Calculated properties

RhNi7 (space group Fm-3m) (-2.4% biaxial strain in the (001) plane) was studied in LDA, where its total magnetic moment per atom equals 0.53 μ_B/atom.
Within PBEsol, In4AlAs2Sb3 (space group Imm2) is found to have an elastic-constant Debye temperature TD of 222.4 K.
Within r2SCAN+U+rVV10, TaVO5 (space group Pnma) is found to have a min. optical phonon freq. of -47 cm^-1 and a maximum zone-center phonon frequency with LO-TO splitting of 1079 cm^-1.
Mg4CuGa (space group I422) (at 4 GPa) was studied in r2SCAN, where its mean density of states in a window of roughly ±0.2 eV centred on EF equals 0.333 states/eV per atom.
Within r2SCAN, Ti2PdPtAl2 (space group P-6m2) is found to have a ρλ along the worst axis of 30.4 ×10⁻¹⁶ Ω m².
Experimentally, unstrained ZnS (8-layer polytype, P63mc) has a volume of 19.71 Å³/atom (diffraction). 8H-ZnS (biaxially strained by +1.2% in the (11-20) plane) was studied in PBEsol, where its cell volume per atom equals 19.5 Å3/atom.
Mo4SnGeC2 (space group P-6m2) was studied in r2SCAN, where its avg. Bader charge (Mo) equals 0.93 e, its avg. Bader charge (Sn) equals -0.23 e, its avg. Bader charge (Ge) equals -0.52 e and its avg. Bader charge (C) equals -1.49 e.
C7H8BrNO (space group P-1) was studied in r2SCAN+rVV10, where its me* (DOS) equals 2.9 m_0, its effective density of states in the conduction band at 300 K equals 1.3e+20 cm⁻³, its energy distance from the lowest conduction band to the next equals 0.05 eV, its hole eff. mass equals 19 m_0, its hole density-of-states effective mass equals 11 m_0 and its 300 K effective density of valence-band states NV equals 8.9e+20 cm⁻³.
Within r2SCAN+rVV10, CsTl2In3Br6 (space group C2/m) is found to have an occupied In 5s band center relative to the valence band maximum of -2.64 eV, a 5p orbital population per In atom (occupied states) of 0.9, a 4p orbital population per Br atom (occupied states) of 5.4 and an occupied Br 4p band center relative to the valence band maximum of -2.09 eV.
Within r2SCAN+SOC, AgTeSe3 (space group C2/m) (remark: The undoped crystal's own electrons and holes change the coefficient by 10 μV/K or more up to 10²⁰ per cm³ at 300 K, up to 10²⁰ at 600 K and up to 10²¹ at 900 K, and the second set's often at heavier doping and lower temperature too. Those values, of which some even have their sign reversed, hang on the overlap, and on giving electrons and holes the same relaxation time. r2SCAN can close a real gap. HSE06 gives these bands a gap of 0.16 eV) is found to have an undoped thermopower S at 300 K with relaxation time inversely proportional to the DOS of -75 μV/K, an undoped thermopower S at 600 K with relaxation time inversely proportional to the DOS of -61 μV/K and an undoped thermopower S at 900 K with relaxation time inversely proportional to the DOS of -40 μV/K.
Within r2SCAN, RaN4 (space group Pnma) is found to have a bulk modulus B0 of 31 GPa.
RhPt2Zn (space group P4/mmm) was studied in r2SCAN, where its avg. Bader charge (Rh) equals 0.23 e, its avg. Bader charge (Pt) equals -0.44 e and its avg. Bader charge (Zn) equals 0.65 e.
Within r2SCAN, the (001) surface plane of YScIr2 (space group P4/mmm) (outermost layer half a plane of Y, subsurface Ir) is found to have an Y surface-atom displacement along the outward normal, referenced to the slab center of -0.28 Å.
Within r2SCAN shifted to the HSE06 gap, Na2SrHfS4 (space group P2/m) is found to have a RI (long-wavelength limit) of 2.27, an optical dielectric constant of 5.17, a n at 589 nm of 2.43, a long-wavelength birefringence of 0.171, a double refraction for 589 nm light of 0.227 and an optical absorption edge at 1 μm⁻¹ (direct transitions only) of 2.51 eV.
Within LDA, Au6Sb3Te2Se (space group Cm) is found to have a mean density of states in a window of roughly ±0.4 eV centred on EF of 0.421 states/eV per atom.
PtAg5 (space group P-6m2) was studied in r2SCAN, where its mean density of states in a window of roughly ±0.2 eV centred on EF equals 0.310 states/eV per atom, its direction-averaged Drude plasma frequency equals 7.746 eV, its ħω_p,ab equals 8.498 eV, its Drude ħω_p (c-axis component) equals 5.963 eV, its orientation-averaged ρλ product equals 9.377 10⁻¹⁶ Ω m² and its ρλ perpendicular to the c-axis equals 7.709 10⁻¹⁶ Ω m².
Within HSE06+SOC, n-type conduction in BaGe2P2 (space group P42mc) is found to have a Seebeck coefficient α for a doping density of 1e+18/cm³ at 900 K of -644 μV/K, a Seebeck coefficient α for a doping density of 1e+19/cm³ at 900 K of -448 μV/K, a Seebeck coefficient α for a doping density of 1e+20/cm³ at 900 K of -255 μV/K and a Seebeck coefficient α for a doping density of 1e+21/cm³ at 900 K of -87 μV/K.
Within r2SCAN+rVV10, Cr2TaS6 (space group C2/m) is found to have a C46 of 15.5 GPa.
Hf2Ti3Pt (space group R-3m) was studied in r2SCAN, where its mean density of states in a window of roughly ±0.2 eV centred on EF equals 1.235 states/eV per atom.
Cu9O2(PO4)4(OH)2 (space group P-1) was studied in r2SCAN, where its total magnetic moment per atom equals 0.00 μ_B/atom.
Zn2(SeO4)(TeO3) (space group P21) was studied in r2SCAN, where its shear modulus equals 24.3 GPa, its E equals 62.7 GPa, its transverse contraction ratio equals 0.29, its crystallographic density Dx equals 4.98 g/cc, its bulk modulus B equals 44.3 GPa and its A^U equals 0.75.
BaBi2O6 (space group P-31m) was studied in the Bethe-Salpeter equation (on r2SCAN's bands), where its Eb^BSE (lowest singlet exciton) equals 0.470 eV, its E(S1) − E(T1) equals 355.5 meV, its polarization-maximized oscillator strength of the lowest bright excitonic transition equals 0.8 per nm³, its total oscillator strength of the first bright excitonic transition equals 0.51 per nm³, its splitting between the lowest singlet and the first non-dark singlet equals 55 meV and its E(first bright exciton) − E(S1) equals 55 meV.
Within r2SCAN+rVV10, Ca5Te4Se (space group Immm) is found to have a cell volume per atom of 30.7 Å3/atom.
Within r2SCAN, V5WMo6 (space group Immm) is found to have a bulk modulus B0 of 249 GPa.
Within r2SCAN, SrGa3Al9O19 (space group P63/mmc) is found to have an electric field gradient (EFG) Vzz at strontium nuclei of -2.08 ×10²¹ V/m², an asymmetry parameter of the electric field gradient at Sr of 0.00, a Sr NQCC (absolute value) of 15.3 MHz and a highest NQR transition frequency for Sr of 2.55 MHz.
MgCoFe2B (space group P4/mmm) was studied in MGGAC, where its total magnetic moment per atom equals 1.25 μ_B/atom.
Ti3RuO8 (space group Pmmm) was studied in r2SCAN, where its maximum on-site magnetic moment equals 1.07 μB, its μ0M equals 0.00 T and its energy by which FM order is favored over the best competing order equals -46 meV per magnetic atom.
Measurements on Sr2CuO3 (orthorhombic chain cuprate, Immm) find a = 12.72, b = 3.904, c = 3.496 Å (powder X-ray diffraction, on the paper's own axes). Sr2CuO3 (space group Immm) (+3% biaxial strain in the (100) plane) was studied in r2SCAN, where its a-axis lattice constant equals 3.457 Å, its b equals 4.052 Å, its lattice parameter c equals 13.00 Å, its crystallographic density Dx equals 5.229 g/cc, its mean distance to the closest neighbouring atom equals 2.176 Å and its shortest bond length from Sr to its first coordination sphere equals 2.565 Å.
CuAsS2 (space group R-3) was studied in r2SCAN, where its avg. Bader charge (Cu) equals 0.53 e, its avg. Bader charge (As) equals 0.80 e and its avg. Bader charge (S) equals -0.66 e.
C10H14ClMnN5O5 (space group P-1) was studied in r2SCAN+rVV10, where its avg. Bader charge (Mn) equals 1.57 e, its avg. Bader charge (C) equals 0.17 e, its avg. Bader charge (O) equals -1.04 e, its avg. Bader charge (N) equals -0.46 e, its avg. Bader charge (H) equals 0.35 e and its avg. Bader charge (Cl) equals -0.75 e.
Fe2SiO4 (space group R-3) (evaluated at temperature T = 300 K) was studied in r2SCAN+U, where its isochoric volumetric heat capacity equals 2.97 MJ/(m³ K).
imiterite (Ag2HgS2) (space group P21/c) was studied in r2SCAN+rVV10, where its total magnetic moment per atom equals 0.00 μ_B/atom.